Computed values

Ba-Pt-Zn compound Ba6Pt2Zn (space group P-31m) by r2SCAN meta-GGA -> normalized volume derivative of the magnetic moment, (V/M)(dM/dV) 0.54, bulk modulus 17.8 GPa
V-Cr-Pd compound V2CrPd9 (space group P4/mmm) by r2SCAN meta-GGA -> normalized volume derivative of the magnetic moment, (V/M)(dM/dV) 1.07, bulk modulus 173 GPa
scandium cobalt copper silicide (ScCoCuSi2) (space group I-4m2) by r2SCAN meta-GGA -> normalized volume derivative of the magnetic moment, (V/M)(dM/dV) 1.16, bulk modulus 139 GPa
barium aluminum silicide (Ba2AlSi) (space group Amm2) by r2SCAN meta-GGA -> normalized volume derivative of the magnetic moment, (V/M)(dM/dV) -0.16, bulk modulus 27.9 GPa
Y-Zr-Co compound YZr3Co8 (space group R3m) by r2SCAN meta-GGA -> normalized volume derivative of the magnetic moment, (V/M)(dM/dV) 1.71, bulk modulus 150 GPa
Hf-Co-Sn compound Hf2Co3Sn2 (space group R3m) by r2SCAN meta-GGA -> normalized volume derivative of the magnetic moment, (V/M)(dM/dV) 3.55, bulk modulus 146 GPa
Rh-Pt compound Rh4Pt3 (space group Imm2) by r2SCAN meta-GGA -> normalized volume derivative of the magnetic moment, (V/M)(dM/dV) 19.4, bulk modulus 270 GPa
Co-Ni-Ir compound Co3Ni2Ir3 (space group C2/m) by r2SCAN meta-GGA -> normalized volume derivative of the magnetic moment, (V/M)(dM/dV) 1.95, bulk modulus 222 GPa
V2S3 (space group P-1) by r2SCAN meta-GGA -> normalized volume derivative of the magnetic moment, (V/M)(dM/dV) 0.91, bulk modulus 69.0 GPa
Ti-Fe compound TiFe12 (space group I4/mmm) by r2SCAN meta-GGA -> normalized volume derivative of the magnetic moment, (V/M)(dM/dV) 0.63, bulk modulus 157 GPa
FePd3 (space group I4/mmm) by r2SCAN meta-GGA -> normalized volume derivative of the magnetic moment, (V/M)(dM/dV) 0.11, bulk modulus 185 GPa [measured: FePd3 (atomically ordered cubic (Cu3Au type), Pm-3m): bulk modulus = 183 GPa (high-pressure powder neutron diffraction)]
Gd-Tl compound GdTl3 (space group Pm-3m) by r2SCAN meta-GGA -> normalized volume derivative of the magnetic moment, (V/M)(dM/dV) 0.10, bulk modulus 53.3 GPa
manganese iridium sulfide (MnIrS3) (space group R-3) by r2SCAN meta-GGA -> normalized volume derivative of the magnetic moment, (V/M)(dM/dV) 0.81, bulk modulus 101 GPa
Ba-Sc-Bi compound BaScBi (space group I4/mmm) by r²SCAN+rVV10 -> normalized volume derivative of the magnetic moment, (V/M)(dM/dV) 0.23, bulk modulus 37.9 GPa
Co7Pd (space group Fm-3m) by r2SCAN meta-GGA -> normalized volume derivative of the magnetic moment, (V/M)(dM/dV) 0.39, bulk modulus 202 GPa
Ba-Ni compound BaNi (space group R-3m) by r²SCAN+rVV10 -> normalized volume derivative of the magnetic moment, (V/M)(dM/dV) 1.33, bulk modulus 20.9 GPa
Ti-Ni-Pt compound TiNiPt6 (space group P4/mmm) by r2SCAN meta-GGA -> normalized volume derivative of the magnetic moment, (V/M)(dM/dV) 1.85, bulk modulus 247 GPa
ordered YMg0.75Zn0.25 (space group P4/mmm) by r2SCAN meta-GGA -> normalized volume derivative of the magnetic moment, (V/M)(dM/dV) 0.83, bulk modulus 47.5 GPa
aluminum iridium oxide (AlIr2O6) (space group P321) by r2SCAN meta-GGA -> normalized volume derivative of the magnetic moment, (V/M)(dM/dV) 2.06, bulk modulus 256 GPa
cerium iron germanide (CeFeGe3) (space group I4mm) by r2SCAN meta-GGA -> normalized volume derivative of the magnetic moment, (V/M)(dM/dV) 5.02, bulk modulus 68.9 GPa
iron nitride (Fe3N) (space group C222_1) by r2SCAN meta-GGA -> normalized volume derivative of the magnetic moment, (V/M)(dM/dV) 0.81, bulk modulus 168 GPa [measured: Fe3N (P6322): bulk modulus = 154 GPa (powder, synchrotron X-ray diffraction in a diamond anvil cell)]
yttrium ruthenium selenide (Y6RuSe5) (space group C2/m) by r2SCAN meta-GGA -> normalized volume derivative of the magnetic moment, (V/M)(dM/dV) 1.57
Ag5Co3F12 (space group P-62m) by r²SCAN+U -> normalized volume derivative of the magnetic moment, (V/M)(dM/dV) 0.00, bulk modulus 66.7 GPa
Sc-Cu compound Sc3Cu2 (space group P4/mmm) by r2SCAN meta-GGA -> normalized volume derivative of the magnetic moment, (V/M)(dM/dV) -0.61, bulk modulus 81.5 GPa
Sr4AuO6 (space group R-3c) by r2SCAN meta-GGA -> normalized volume derivative of the magnetic moment, (V/M)(dM/dV) 0.07, bulk modulus 98.3 GPa
Ti-Cr-Mn compound Ti2Cr3Mn (space group R-3m) by r2SCAN meta-GGA -> normalized volume derivative of the magnetic moment, (V/M)(dM/dV) 7.35, bulk modulus 186 GPa
chromium manganese silicide (Cr5MnSi2) (space group P-4m2) by r2SCAN meta-GGA -> normalized volume derivative of the magnetic moment, (V/M)(dM/dV) 6.33, bulk modulus 132 GPa
strontium cobalt oxide (SrCoO3) (space group Pna2_1) by r²SCAN+U -> normalized volume derivative of the magnetic moment, (V/M)(dM/dV) 0.65, bulk modulus 89.1 GPa
W-Mn compound W6Mn7 (space group R-3m) by r2SCAN meta-GGA -> normalized volume derivative of the magnetic moment, (V/M)(dM/dV) 2.68, bulk modulus 184 GPa
strontium manganese tantalum oxide (Sr2MnTaO6) (space group P2_1/c) by r²SCAN+U -> normalized volume derivative of the magnetic moment, (V/M)(dM/dV) 0.21, bulk modulus 155 GPa